When monoclinic Na2SeO3 [No. 14] is calculated with hybrid DFT (HSE06), the calculated band gap is 5.69 eV. When interstitial H in Ag2Al2TeS3 [C2] is calculated with r2SCAN with HSE06 band edges, the transition level above valence band (+1/-1) is 1.58 eV and the transition level below conduction band (+1/-1) is 1.02 eV. When a Nb2AlC(0001)/Nb(110) stack, coincidence cell 3 is calculated with r2SCAN+rVV10, the work of separation is 5.14 J/m², the shortest distance across is 2.84 Å and the contact potential is 0.0743 eV. We ran r2SCAN+rVV10 on rhombohedral Ca6P3N [No. 148] and found that its bulk over shear modulus is 2.55, its longitudinal sound speed is 5.51 km/s, its transverse sound speed is 2.80 km/s, its mean sound speed is 3.14 km/s, its Debye temperature is 316 K and its minimum lattice thermal conductivity is 0.71 W/(m K). We ran DFT (r2SCAN) on orthorhombic Pd4MoNb [No. 47] and found that its mean interband ε2 from 800 to 2500 nm is 37. We ran DFT-PBEsol on SrRhO6I [P312] and found that its lowest optical phonon at the zone centre (negative if imaginary) is 126.0 cm⁻¹, its mean electronic relative permittivity is 5.729, its long-wavelength refractive index (mean over directions) is 2.393 and its birefringence (extraordinary less ordinary index) is -0.787. We ran DFT (r2SCAN) on orthorhombic Ag3CuCa4 [No. 25] and found that its states at the Fermi level is 0.59 per eV per atom. We ran r2SCAN+rVV10 on C4H6N4O [P21/c] and found that its field gradient Vzz (O) is 12.1 ×10²¹ V/m², its field gradient's asymmetry (O) is 0.91, its quadrupole coupling size (O) is 7.51 MHz and its highest NQR line (O) is 2.01 MHz. When orthorhombic Zr3Ge3N8 [No. 44] is calculated with SCAN, the calculated widest gap near the Fermi level is 1.030 eV and the calculated gap between filled and empty levels is 1.030 eV. When Rh9Ir2Cu [P4/mmm] is calculated with DFT (r2SCAN), the interband ε2 (0.5 eV) is 249, the interband ε2 (0.75 eV) is 160, the interband ε2 (1 eV) is 93, the interband ε2 (1.25 eV) is 65, the interband ε2 (1.5 eV) is 48 and the interband ε2 (2 eV) is 32. When HfCuAl [P-62m] is calculated with DFT (r2SCAN), the absorption of a small sphere in water (400 to 700 nm) is 14 μm²/μm³ and the absorption of a small sphere in water (700 to 1350 nm) is 4.2 μm²/μm³. When tetragonal InLa5Te4 [No. 87] is calculated with r2SCAN+rVV10 (remark: metallic, and in good metals electrons carry most of the heat), the bulk over shear modulus is 1.96, the longitudinal sound speed is 3.82 km/s, the transverse sound speed is 2.11 km/s, the mean sound speed is 2.35 km/s, the Debye temperature is 215 K and the minimum lattice thermal conductivity is 0.42 W/(m K). We ran r2SCAN with HSE06 band edges on the Al2O3–Ni3Ca interface (remark: a learned potential made the glass; doubtful) and found that its hole barrier is 4.883 eV. We ran r2SCAN+rVV10 on a-Si0.55Ge0.45O2 (remark: a learned potential made the glass; the cells have voids; this method failed its lab check; its conductivities tend to be low) and found that its Allen-Feldman thermal conductivity (600 K) is 0.792 W/(m K). We ran DFT (r2SCAN) on orthorhombic Fe5As [No. 65] and found that its volume is 12.3 Å³ per atom. When Heusler InAg2Nd is calculated with DFT (r2SCAN), the resistivity at 300 K is 28.0 μΩ cm. We ran DFT (r2SCAN) on SrPt2Sn4 [Pnma] and found that its electrons per atom (filled shells, Pt 5d) is 9.1, its band centre from the Fermi level (filled shells, Pt 5d) is -3.90 eV, its electrons per atom (filled shells, Sn 5s) is 1.6, its band centre from the Fermi level (filled shells, Sn 5s) is -7.57 eV, its electrons per atom (filled shells, Sn 5p) is 2.7 and its band centre from the Fermi level (filled shells, Sn 5p) is -3.62 eV. When C30H26MnN4O4S2 [P-1] is calculated with r2SCAN+rVV10, the net magnetic moment is 0.07 μB per atom. When orthorhombic YLaBaSiO3N2 [No. 69] is calculated with an estimate of Ce³⁺'s light (PBEsol ΔSCF and a learned potential's force constants), the estimated Stokes shift of Ce³⁺ is 0.29 eV and the estimated width of each of Ce³⁺'s two emission bands at 300 K is 223 meV. We ran r2SCAN+rVV10 on a BaSnF6(10-10)/SiO2(001) [P41212] stack and found that its shortest distance across is 1.59 Å and its interface dipole is -2.12 eV. When Pr2(C2O4)3·6H2O [P21/c] is calculated with r2SCAN+rVV10, the mean electron effective mass is 6.80 electron masses. We ran r2SCAN+rVV10 on monoclinic C14H8Cl2O2 [No. 13] and found that its energy above hull is 269 meV/atom, its cohesive energy is 5.32 eV/atom and its density is 1.65 g/cm³. We ran DFT (r2SCAN) on rhombohedral RuPaLi2O6 [No. 148] and found that its hole mass (in the ab plane) is 2.8 m_e and its hole mass (along c) is 3.4 m_e. We ran r2SCAN + spin-orbit coupling on tetragonal Ni9MnCr2 [No. 123] and found that its spin magnetisation is 1.11 T.